Calculated properties

[optB88-vdW] Cs2InAs [Amm2]: E_f = -0.54 eV atom⁻¹
[r2SCAN+rVV10] ordered MgSiAs1.5P0.5 [C2, no. 5]: E_f = -0.43 eV atom⁻¹
[DFT (r2SCAN)] TiPt7Ge2 [I4/mmm, no. 139]: E_f = -0.64 eV atom⁻¹
[DFT (r2SCAN)] NaMgH3 [Pnma]: E_f = -0.30 eV atom⁻¹ [measured: formation enthalpy = -145 kJ/mol, or -0.301 eV per atom (from hydrogen's equilibrium pressures)]
[optB86b-vdW] Ta5Se8 [P-3m1, no. 164]: E_f = -0.63 eV atom⁻¹
[r2SCAN+D3(BJ)] LiIrS2 [P-3m1, no. 164]: E_f = -0.97 eV atom⁻¹
[mBEEF] Mg2Cd3HgSe6 [P3m1] (remark: doubtful: it includes the strain energy of another functional's geometry): E_f = -0.84 eV atom⁻¹
[DFT (r2SCAN)] K4Ba4Bi4HfSn3O24 [I4mm]: E_f = -2.00 eV atom⁻¹
[hybrid DFT (HSE06)] TaPd2P2 [P-3m1, no. 164]: E_f = -0.59 eV atom⁻¹
[DFT (r2SCAN)] Ti6Ge5 [Ibam, no. 72]: E_f = -0.71 eV atom⁻¹ [measured: formation enthalpy = -772 kJ/mol (by the third law with an estimated entropy, at 298 K, by Knudsen effusion mass spectrometry)]
[r2SCAN+U] Cu3O2(SeO4) [Cmcm, no. 63]: E_f = -0.74 eV atom⁻¹
[DFT (r2SCAN)] In7SnO12 [Pa-3, no. 205]: E_f = -1.81 eV atom⁻¹